Computed values

monoclinic Li3Zn2SbO6 (C2/m, No. 12) by r2SCAN → field gradient Vzz (Zn) 1.77 ×10²¹ V/m², field gradient's asymmetry (Zn) 0.42, quadrupole coupling size (Zn) 5.21 MHz, highest NQR line (Zn) 1.51 MHz, field gradient Vzz (Sb) -1.71 ×10²¹ V/m², field gradient's asymmetry (Sb) 0.79
cubic KZnF3 by r2SCAN → shear modulus 40 GPa, Young's modulus 103 GPa [expt.: shear modulus 39.2 GPa (cubic perovskite, 295 K, Hill average of measured single-crystal elastic constants, ultrasonic pulse)]
tetragonal Pd4CuAl3 (P4/mmm, No. 123), neutral Pd vacancy (V_Pd) (8-fold site), supercell of 32 atoms by r2SCAN → density of states within about 0.4 eV of the Fermi level 0.315 states/eV per atom
monoclinic ordered BeSiAs1.5P0.5 (C2, No. 5), Be-on-Si antisite defect (Be_Si) by r2SCAN with HSE06 band edges (remark: further charges may be stable) → transition level above valence band (0/-1) 0.05 eV, transition level below conduction band (0/-1) 1.56 eV, transition level above valence band (-1/-2) 0.19 eV, transition level below conduction band (-1/-2) 1.41 eV
w-BN (P63mc) by r2SCAN → bulk modulus 392 GPa [expt.: bulk modulus 390 GPa (wurtzite, angle-dispersive XRD)]
K2NiF4-type Sr2FeO4 by r2SCAN+DMFT at 600 K → magnetic ions' share of the states at the poorer edge of the gap by DMFT, taken as 0 if there is no gap or a wide band sets it 78 %
orthorhombic Pd3Cu2Au3 (Immm, No. 71) by r2SCAN → mean interband ε2 from 800 to 2500 nm 37
Cu (111) bonded to Mn5Si3-structured Ti5Si3 (10−10) by r2SCAN+rVV10 → work of separation 3.42 J/m², work of adhesion (at most twice the metal's surface energy) 3.42 J/m², contact angle 33 degrees, spacing 1.89 Å
triclinic FeSn(BO3)2 (P-1, No. 2) by r2SCAN+U → energy above hull 0.0 meV/atom, density 4.92 g/cm³, formation energy with spin-orbit coupling -2.258 eV/atom
HfO2 (110) [Pca21] grown on La2SiO5 (10-1) [P21/c] by r2SCAN+rVV10 → work of separation 1.95 J/m², shortest distance across 2.02 Å, interface dipole -0.05 eV
triclinic Zr3V4Fe2 (P-1, No. 2) by r2SCAN → elastic constant (C24) 10.3 GPa, elastic constant (C25) -4.9 GPa, elastic constant (C26) -1.9 GPa, elastic constant (C34) -4.7 GPa, elastic constant (C35) 3.2 GPa, elastic constant (C36) 4.9 GPa
cubic Fr2NaTmCl6 (Fm-3m, No. 225) by r2SCAN+rVV10 → volume 30.1 Å³ per atom
TiMo4 (C2/m), +3% biaxial strain in the (010) plane by PBEsol → density of states within about 0.2 eV of the Fermi level 0.625 states/eV per atom, energy relative to the unstrained cell 28.23 meV/atom, mean in-plane stress, positive in tension 9.688 GPa
NaAcPo2 (R-3m), at 300 K by r2SCAN+rVV10 → lattice thermal conductivity (a) 1.6 W/(m K), lattice thermal conductivity (b) 1.6 W/(m K), lattice thermal conductivity (c) 0.82 W/(m K)
V4O7F5 (P1) by r2SCAN+U → elastic constant (C45) 7.5 GPa, elastic constant (C46) 14.2 GPa, elastic constant (C56) 5.5 GPa
monoclinic Na3LaSc2Se6 (C2/m, No. 12) by r2SCAN+rVV10 → quadrupole coupling size (Sc) 0.430 MHz, highest NQR line (Sc) 0.092 MHz
monoclinic Na2TlCeSe4 (P2/m, No. 10) by r2SCAN+rVV10 → resistivity times mean free path along worst axis 207 ×10⁻¹⁶ Ω m², spin polarisation of current -32 %
beta-AgI by r2SCAN+rVV10 → gap slope with pressure -0.3 meV/GPa, computed gap slope with log volume 0.01 eV, computed least direct gap slope with log volume 0.01 eV, hydrostatic bulk modulus 32.0 GPa [expt.: bulk modulus 24 GPa (295 K)]
SrMoGeO5 (C2/c), neutral H interstitial, 32-atom cell by PBEsol → net spin moment of the cell 7 μB, largest spin moment on one atom 1.112 μB
TiAl3-type TaPd3(111) surface by r2SCAN → surface energy 2.24 J/m²
triclinic MgMn2GaO6 (P1, No. 1) by r2SCAN+U → log moment slope with log volume 0.37, hydrostatic bulk modulus 196 GPa
monoclinic Sb2S3 (C2/m, No. 12), Cl at the S position (Cl_S), atomic position 4i: 0.43, 0, 0.15 by r2SCAN+rVV10 with HSE06 band edges → emission width at 300 K (hole capture at charge -1) 0.46 eV
cubic La2CuSi (Fm-3m, No. 225) by PBEsol → bulk modulus 64 GPa
monoclinic KAg2PrI6 (C2, No. 5) by r2SCAN+rVV10 → binding energy of a hydrogen-like donor 278.1 meV, orbital radius of a hydrogen-like donor 3.8 Å, static permittivity that screens a point charge 7.4
orthorhombic CdSnAsP (I212121, No. 24), for T = 300 K by r2SCAN+rVV10 → lattice thermal conductivity (a) 10 W/(m K), lattice thermal conductivity (b) 11 W/(m K), lattice thermal conductivity (c) 10 W/(m K)
rhombohedral K3CeBi3S8 (R-3m, No. 166) by r2SCAN+rVV10 → field gradient Vzz (K) -1.48 ×10²¹ V/m², field gradient's asymmetry (K) 0.24, quadrupole coupling size (K) 2.16 MHz, highest NQR line (K) 1.09 MHz, field gradient Vzz (Ce) 6.29 ×10²¹ V/m², field gradient's asymmetry (Ce) 0.00
monoclinic Zr3Ni3PdAs4 (Pm, No. 6) by r2SCAN → elastic constant (C46) -0.1 GPa
rhombohedral ordered K0.5Na0.5BaBr3 (R3, No. 146) by PBEsol → lowest optical phonon at the zone centre (negative if imaginary) 38.46 cm⁻¹, mean electronic relative permittivity 2.884, long-wavelength refractive index (mean over directions) 1.698, birefringence (extraordinary less ordinary index) -0.010
orthorhombic YTiAu6 (Pmm2, No. 25), neutral Y vacancy (V_Y), supercell of 32 atoms by r2SCAN → density of states within about 0.4 eV of the Fermi level 0.533 states/eV per atom
FePtAl2 (P4/mmm) by r2SCAN → plasma frequency 5.83 eV, rms Fermi velocity 7.91 ×10⁵ m/s, resistivity times mean free path 12.5 ×10⁻¹⁶ Ω m², lowest plasma frequency 5.49 eV, highest plasma frequency 6.46 eV, resistivity times mean free path along best axis 11.2 ×10⁻¹⁶ Ω m²
monoclinic Ca3HfO5 (C2/m, No. 12) by r2SCAN → computed least direct gap 4.62 eV
monoclinic Ba2CrH7 (C2/c, No. 15) by r2SCAN → field gradient Vzz (Cr) 1.26 ×10²¹ V/m², field gradient's asymmetry (Cr) 0.14, quadrupole coupling size (Cr) 4.57 MHz, highest NQR line (Cr) 2.29 MHz